Calculated properties

tetragonal Cr1 O6 Sc1 Ta1 in P4₂nm, #102; r2SCAN+U; dE_g/dP: 7.0 meV/GPa; calculated band gap volume deformation potential: -1.59 eV; normalized volume derivative of the magnetic moment, (V/M)(dM/dV): 0.83; K: 226 GPa
triclinic As4 Bi6 O20 Zn1 in P1, #1; r2SCAN meta-GGA; d_NN(As–O): 1.68 angstrom; d_NN(Zn–O): 2.00 angstrom; d_NN(Bi–O): 2.09 angstrom
trigonal Fe8 Hf1 W3 in P3m1, #156; r2SCAN meta-GGA; shortest Fe–Fe distance: 2.38 angstrom; d_NN(W–Fe): 2.71 angstrom; d_NN(Hf–Fe): 2.84 angstrom
orthorhombic B4 Cr3 in Immm, #71; r2SCAN meta-GGA; average atomic volume at 300 K: 8.30 Å³ per atom; density at 300 K: 5.70 g/cm^3; B_static: 204 GPa; bulk modulus B at 0 K: 202 GPa; vs experimental value: volume 8.20 Å³/atom (diffraction), density 5.76 g/cm³ (orthorhombic)
rhombohedral Ni1 Rh1 Ta3 V3 in R3, #146; r2SCAN meta-GGA; calculated E_g: 0.00 eV
Pb3SnSe2Te2 in Cm; r2SCAN meta-GGA; strong optical absorption onset E_onset at 10 μm⁻¹: 1.379 eV; reflectance R at λ = 589 nm: 58.77 %; n at 589 nm: 6.006; 589 nm extinction coefficient: 3.031; n at 193 nm: 1.098; 193 nm extinction coefficient: 1.483
hexagonal Al2 Be3 Cu1 in P6₃/mmc, #194; phonons alone in r2SCAN, at 300 K; electron MFP at 300 K from r²SCAN: 12.8 nm
rhombohedral Mn4 O8 Zn1 in R3̄m, #166; r2SCAN+U; net magnetic moment μ: 0.00 μB/atom
La2Mn4GeSiC2 in Amm2, double counting: fixed, bands: r2scan, kelvin: 600; r2SCAN+DMFT at 600 K with a fixed double counting; percentage of magnetic-ion-derived states at the poorer edge of the DMFT gap E_g, reported as 0 if E_g is zero or set by a wide band: 0.00 %
triclinic B1 Cd1 Li1 O3 in P1̄, #2; r2SCAN meta-GGA; hole effective mass at 17° from [011]: 2.6 m_e; hole effective mass at 15° from [11̄1]: 4.1 m_e; hole effective mass at 24° from [101̄]: 14 m_e
orthorhombic Co2 In1 Nd2 in Cmmm, #65; r2SCAN, quasi-harmonic to first order; mean linear thermal expansion coefficient at 300 K from r2SCAN: 11.71 10⁻⁶/K; mean α_L (r²SCAN, 300–1000 K): 12.0 10⁻⁶/K; thermodynamic Gruneisen parameter γ_th at T = 300 K from the r2SCAN meta-GGA: 1.27; r2SCAN thermal pressure coefficient at 300 K: 2.26 MPa/K
KLiTlCl3 in P21/m; r2SCAN+rVV10; b-axis electron effective mass: 0.78 m_e; a-axis electron effective mass: 1.0 m_e; electron effective mass along [001]: 17 m_e
G-phase Zr₆Ni₇Al₁₆; r2SCAN meta-GGA; V_zz(Zr): 4.86 ×10²¹ V/m²; zirconium electric field gradient (EFG) asymmetry parameter: 0.00; magnitude of the Zr quadrupole coupling constant: 20.7 MHz; maximum zirconium nuclear quadrupole resonance (NQR) frequency: 6.21 MHz
rhombohedral ZnPdF₆(011̄2) deposited on loellingite FeAs₂(010); r2SCAN+rVV10; work of separation: 1.40 J m⁻²; shortest interatomic distance across the interface: 1.79 angstrom; interface dipole Δ: 2.75 eV
orthorhombic C3 Nb2 Ta1 in Immm, #71; r2SCAN meta-GGA; formation enthalpy: -0.66 eV atom⁻¹
NiCo5Ge3 in P63/mcm, at 4 GPa; DFT (PBEsol); average volume per atom: 11.0 Å³ per atom
tetragonal Ag1 Ge1 In1 Se4 in I4̄, #82; r2SCAN+rVV10 shifted to the HSE06 gap; ordinary-ray index of refraction at a wavelength of 589 nm: 3.21; n_c(589 nm): 3.16
cubic ordered Mg₀.₇₅Zn₀.₂₅O in P4̄3m, #215, native O interstitial; r2SCAN with HSE06 band edges (remark: further charges may be stable); unpaired-electron count n_unp at a net charge of +1: 1; unpaired-electron count n_unp at a net charge of 0: 0.00; unpaired-electron count n_unp at a net charge of -2: 0.00
tetragonal Au1 Cu1 Si1 Te4 Zn1 in I4̄, #82; r2SCAN meta-GGA; mass density: 6.45 g/cm^3; energy above the convex hull of competing phases: 33 meV/atom; cohesive energy of the solid: 3.02 eV atom⁻¹
orthorhombic In3 Sb1 Te2 (011) in Immm, #71, top layer half a plane of In, then Te, In and Sb; r2SCAN+rVV10; work function: 4.42 eV
rhombohedral I6 Na2 Tc1 in R3̄, #148; r2SCAN+rVV10; energy separation to the next valence band of the same spin: 0.12 eV
monoclinic As1 Ba4 Cl2 Rh1 in P2/m, #10; DFT (PBEsol); B_0: 31 GPa
triclinic As1 Cl1 F3 Rb1 in P1̄, #2; r2SCAN + SOC; spin splitting ΔE_VB: 0.00 meV; VB spin-splitting coefficient α: 0.00 eV Å; SOC-induced conduction-band spin splitting: 0.00 meV; k-linear conduction-band spin-splitting coefficient: 0.00 eV Å
monoclinic C1 S1 Y3 in C2/m, #12, spin-orbit: if heavy; isotropic Eliashberg theory in r2SCAN; T_c (iso. Eliashberg, r2SCAN, incl. any SOC correction): 0.0 K